Computed values

In the lab, SiO2 (rutile (stishovite), P42/mnm) at ambient pressure shows a highest zone-centre phonon of 967 cm⁻¹ (Raman scattering). Calculations on pyrite-type SiO<sub>2</sub> (at 3 GPa) with HSE06 (remark: without LO-TO splitting) yield a highest zone-center phonon of 851 cm-1.
With r²SCAN+rVV10 with HSE06 band edges, we obtain for tetragonal GeO<sub>2</sub>(100)/PbTe(100) a valence offset (film less substrate) of -4.49 eV and a conduction offset (film less substrate) of -1.13 eV.
With r²SCAN+rVV10, we obtain for amorphous Ga22Se78 (remark: a learned potential made the glass) a density of 4.472 g/cm³, a Young's modulus of 18.975 GPa, a mean coordination of 2.610, a mean bond length of 2.404 Å and a formation energy of -0.268 eV/atom.
Calculations on CrSnSe3 (P21/m) with r²SCAN+rVV10 yield a largest spin moment within a sphere of 2.98 μB.
With r2SCAN, we obtain for tetragonal Mg<sub>5</sub>Ga<sub>3</sub> (I4/mcm) a reflectance (450 nm) of 75 %, a reflectance (550 nm) of 75 %, a reflectance (633 nm) of 79 % and a reflectance (650 nm) of 80 %.
Calculations on trigonal Rb<sub>3</sub>NaMn<sub>2</sub>Br<sub>8</sub> (P-3m1) with r²SCAN+U+rVV10 yield an electrons per atom (filled shells, Rb 4p) of 6.0, a band centre from the valence band top (filled shells, Rb 4p) of -9.70 eV, an electrons per atom (filled shells, Mn 3d) of 5.2, a band centre from the valence band top (filled shells, Mn 3d) of -2.79 eV, an electrons per atom (filled shells, Br 4p) of 5.7 and a band centre from the valence band top (filled shells, Br 4p) of -1.48 eV.
Calculations on a neutral V vacancy in V2Rh9Al (P4/mmm) (48-atom cell, from the pure elements) with PET-OMat-S (machine-learned potential) yield a formation energy of 3.51 eV.
With r²SCAN+rVV10, we obtain for the (10-10) hexagonal Ba<sub>3</sub>N surface (P6<sub>3</sub>/mcm) (Ba termination above BaN) a surface energy of 0.27 J/m2.